r2SCAN with HSE06 band edges run on KBOF₂ (P2₁/c), vacancy on the K sublattice, on the 4e position, fractional coordinates 0.1, 0.09, 0.43 (remark: further charges may be stable) finished: ZPL (e⁻ capture at q = 0) = 5.56 eV, lattice relaxation energy for electron capture by the 0 charge state = 1.85 eV, average vibrational quantum for electron capture by a centre of charge 0 = 106 meV, classical NMP barrier (e⁻ capture, initial charge state 0) = 1.87 eV, peak emission energy Eem for electron capture at charge 0 (if radiative) = 3.71 eV, FWHM at room temperature of the luminescence from electron capture by a centre of charge 0 = 1.06 eV
r2SCAN+U run on barium manganese tantalate (P3̄m1), T = 600 K finished: cubic force at classical thermal amplitudes (% of harmonic) = 21, percentage contribution of four-phonon processes to the scattering of heat-carrying phonons = 16, percentage of lattice thermal conductivity from wave-like tunnelling = 27
r²SCAN run on CaZn₂F₆ (C2/m) finished: electronic part of the relative permittivity (εel) = 2.18, lattice contribution to the permittivity ε_latt = 6.84, index of refraction = 1.48, Δn = 0.019, sub-gap reflectivity R = 0.037, optical polarizability = 8.20 Å³ per formula unit
HSE06 run on tetragonal CdSnAs₂(100)/tetragonal InGaAs₂(001) [zincblende (100)] interface, coincidence cell 4 (remark: not checked against measurements) finished: VBO (CdSnAs₂ relative to InGaAs₂) = 0.00 eV, CBO (CdSnAs₂ relative to InGaAs₂) = -0.40 eV
r²SCAN run on Sc6InYN8 (R3m) finished: lowest zone-center optical phonon frequency (negative if imaginary) = 73.11 cm-1, isotropic average of the lattice thermal conductivity tensor at room temperature = 12.47 W/(m·K), κ_lat ⊥ c at room temperature = 14.09 W/(m·K), c-axis lattice thermal conductivity at room temperature = 9.224 W/(m·K), average κL at room temperature (isotopically pure) = 12.47 W/(m·K)
r²SCAN run on Ca2La2PdPt2 (C2/m) finished: bulk resistivity times mean free path along the axis where the product is largest = 33.8 ×10⁻¹⁶ Ω m²
r²SCAN run on chromium nitride (P6₃/mmc), T = 300 K finished: cutoff frequency for 50% of the phonon heat transport = 135 cm-1, cutoff frequency for 90% of the phonon heat transport = 263 cm-1
r²SCAN run on Sc3Ru (Cmcm) finished: Sc–Ru nearest-neighbor distance = 2.61 angstrom
r2SCAN+rVV10 with HSE06 band edges run on SrMg₂As₂ (P3̄m1), Li substitutional on Mg, in the growth limit that most favours this defect finished: defect formation enthalpy with the Fermi energy at midgap = -0.05 eV
r2SCAN with hybrid band edges run on amorphous Ho2O3 on 4H-SiC (remark: a learned potential made the glass; this method failed a lab check: barrier for electrons; 4f levels left out) finished: electron barrier height = -0.491 eV
r2SCAN+rVV10 with HSE06 band edges run on CsOH·3H₂O (P2₁/c), Sr substitutional on Cs finished: zero-phonon line energy E_ZPL for capture of a hole by the defect with charge 0 = 6.12 eV, lattice relaxation energy for hole capture by the 0 charge state = 1.34 eV, average phonon energy for hole capture in charge state 0 = 69 meV, classical hole capture barrier from the configuration coordinate diagram (initial charge 0) = 4.25 eV, vertical emission energy for radiative hole capture by the 0 state = 4.78 eV, full width at half maximum of the emission band at room temperature for hole capture at charge 0 = 0.77 eV
HSE06 run on ZrCu₂Ga(110) surface (Fm3̄m), thickness t = 6.5 Å finished: calculated band gap = 0.00 eV
r2SCAN+rVV10 run on B₀.₃₈Si₀.₃₂Al₀.₃OxNy glass (N/(N+O) = 0.5) (remark: a learned potential made the glass) finished: mass density = 2.693 g/cm^3, elastic modulus = 154 GPa, average cation CN = 3.71, mean nearest-neighbour bond distance = 1.667 angstrom, ΔE_form = -1.93 eV per atom
LDA run on 4H-tin disulfide (P6₃mc) finished: median optical transition energy = 5.083 eV
G0W0 from r2SCAN (with r2SCAN's spin-orbit coupling added) run on BiSc₃(BO₃)₄ (R3) finished: calculated direct QP gap (G₀W₀+SOC) = 5.44 eV, calculated energy difference between the lowest direct and fundamental quasiparticle gaps (G₀W₀ including spin–orbit coupling) = 0.06 eV
r²SCAN run on Y₃IrO₆ (R3̄) finished: specific isochoric heat capacity cv at T = 298 K = 0.356 kJ/(kg K)
r²SCAN run on GdTi₆Sn₄ (R3̄m) finished: formation enthalpy = -0.49 eV per atom
r2SCAN+U run on lithium cuprate (C2/m) finished: largest spin magnetic moment in an atom-centered sphere = 0.66 Bohr magnetons; vs measured: Li2CuO2 (orthorhombic Immm): ordered moment = 0.963 μB (single crystal, for Cu, 2 K, single-crystal neutron diffraction)
r²SCAN run on CsIr(PO₄)₂ (R3̄) finished: size of the spin moment per iridium atom with spin-orbit interaction included = 0.64 Bohr magnetons, total ms (with SOC) = 1.65 μB per formula unit
derived from Eliashberg theory (on r2SCAN's linear response, with PBEsol's spin-orbit correction) run on actinium dihydride (Fm3̄m) finished: depairing critical current density in the clean limit = 0.00 MA/cm²
HSE06 run on AgAuTa₂S₄ (P3̄m1) finished: calculated band gap = 0.00 eV
r2SCAN+rVV10 run on CsCeTiS₄ (P2₁/m) finished: energy above the convex hull = 26 meV/atom, atomisation energy per atom = 5.08 eV per atom, ρ = 3.66 g/cm^3
r²SCAN run on Ta₅Mn₄Ni (P4/mmm) finished: average volume per atom = 14.2 Å3/atom
r2SCAN+U run on Ag₂CrF₅ (Immm) finished: energy above the convex hull = 0.0 meV/atom, ρ = 5.55 g/cm^3